First-principles data

Q: What does DFT (r2SCAN) give for CaCoNi [Imma]?
A: The Bader partial charge averaged over Ca sites is 1.25 e, the Bader partial charge averaged over Co sites is -0.49 e and the Bader partial charge averaged over Ni sites is -0.75 e.

Q: What does PBE0 give for hcp zinc [P6₃/mmc] (remark: without LO-TO splitting)?
A: The highest optical phonon frequency at Γ is 131 cm-1.
Experiment gives it a highest zone-centre phonon of 4.57 THz (hcp, 80 K, Γ3+ mode).

Task: estimate the DFT (r2SCAN) result for CaPd₅Sn [P4/mmm].
Answer: imaginary part of the dielectric constant due to interband transitions at 0.5 eV 18, imaginary part of the dielectric constant due to interband transitions at 0.75 eV 23, imaginary part of the dielectric constant due to interband transitions at 1 eV 26, imaginary part of the dielectric constant due to interband transitions at 1.25 eV 20, imaginary part of the dielectric constant due to interband transitions at 1.5 eV 22 and imaginary part of the dielectric constant due to interband transitions at 2 eV 20

Q: What does hybrid DFT (HSE06) give for a 2D form of SiSbSe₃?
A: The calculated width of the largest electronic gap close to EF is 1.744 eV and the calculated electronic gap between occupied and empty levels is 1.744 eV.

Q: What does r2SCAN0 give for La₄PdO₇ [C2/m] (-4.5% uniaxial strain along [100])?
A: The calculated bandgap energy is 3.1 eV.

Task: estimate the r2SCAN+rVV10 result for Ba6P2NBr3 [C2/m].
Answer: formation energy from the elements -1.7 eV per atom

Q: What does r2SCAN+rVV10 give for Ta₂MoSe₂S₄ [P3m1]?
A: The formation energy from the elements is -1.0 eV per atom.

Q: What does DFT-LDA give for Sc₃Pt₂In [P4/mmm]?
A: The average volume per atom is 18 Å3/atom.

Q: What does DFT (r2SCAN) give for La₂AlN₃ [C2/c] (remark: without LO-TO splitting)?
A: The highest optical phonon frequency at Γ is 874 cm-1.

Q: What does hybrid DFT (HSE06) give for C₃H₁₄FGe₂InN₂O₇ [P-1]?
A: The calculated bandgap energy is 5.2 eV.

Task: estimate the DFT (r2SCAN) result for Mg₆Ag₁₀Zn [P-31m].
Answer: CIELAB lightness 89, CIELAB a* 3, CIELAB b* -2 and CIELAB chroma 4

Q: What does r2SCAN+rVV10 shifted to the HSE06 gap give for Ba₃Ge₂As₄ [C2/c]?
A: The n(0) is 3.12, the electronic part of the relative permittivity (εel) is 9.75, the 589 nm refractive index is 3.85, the long-wavelength birefringence is 0.173, the double refraction for 589 nm light is 0.584 and the direct-transition absorption onset at α = 1 × 10⁴ cm⁻¹ is 1.47 eV.

Q: What does DFT (PBEsol) give for YGa [Cmcm]?
A: The average volume per atom is 23 Å3/atom.
Experiment gives YGa (Cmcm) a volume of 23.79 Å³/atom (diffraction).

Task: estimate the DFT (r2SCAN) result for the NiRuP₆(11-1) surface [C2/m] (no spin).
Answer: surface energy per unit area 1.3 J/m^2

Q: What does r2SCAN+rVV10 give for SiO₂–Al₂O₃–CaO glass (46.6 mol% SiO₂, 22.7 mol% Al₂O₃, 30.7 mol% CaO) (remark: a learned potential made the glass)?
A: The density is 2.71 g/cm3.

Q: What does r2SCAN+U give for the beta-nickel pyroarsenate(111) surface [C2/m] (O termination above O and Ni)?
A: The sphere-integrated magnetic moment of the topmost nickel atoms is 1.68 Bohr magnetons.

Q: What does vdW-DF2 give for Mg₃GaN [Pm-3m]?
A: The wavenumber of the lowest-lying optical phonon at the Brillouin zone centre (negative if imaginary) is 148.1 cm-1.

Q: What does DFT (r2SCAN) give for Y₃Zn₈In [R3m]?
A: The average volume per atom is 19 Å3/atom.

Q: What does r2SCAN+rVV10 give for Rb₂Hg₃Te₄ [Pbcn]?
A: The Hg–Te nearest-neighbor distance is 2.71 Å and the Rb–Te nearest-neighbor distance is 3.64 Å.

Q: What does DFT (r2SCAN) give for SrSbO₂Cl [Cmcm] (at 600 K)?
A: The median mean free path Λ of thermal energy carriers is 6.8 nm, the median heat-carrier speed is 2.5 km/s and the median relaxation time of heat-carrying phonons is 3.2 ps.

Task: estimate the r2SCAN+rVV10 with HSE06 band edges result for phosphorus on the sulfur site in MoS₂ (molybdenum disulfide) [P6₃/mmc] (in the growth that favours it most) (remark: The perfect crystal gains by a distortion that a defect or a carrier set off in another calculation, so it is probably unstable at 0 K, and these numbers are for the undistorted form).
Answer: defect formation energy of the 0 charge state for EF at the valence band edge 1.59 eV and defect formation energy of the -1 charge state for EF at the valence band edge 1.81 eV

Q: What does DD-RSH-CAM give for lithium on the cadmium site in CdAl₄As₄Se [R3m] (remark: further charges may be stable)?
A: The acceptor ionization energy (0/1-) is 0.45 eV and the transition level ε(0/1-) measured down from the CBM is 1.97 eV.

Q: What does hybrid DFT (HSE06) give for BaTi10O20 [P-1]?
A: The maximum absolute local magnetic moment on Ti (atomic-sphere integration) is 0.57 Bohr magnetons.

Q: What does r2SCAN+rVV10 give for TaMoTe₄ [Pmn2₁]?
A: The CIELAB lightness is 68, the CIELAB a* is 1, the CIELAB b* is -2 and the CIELAB chroma is 2.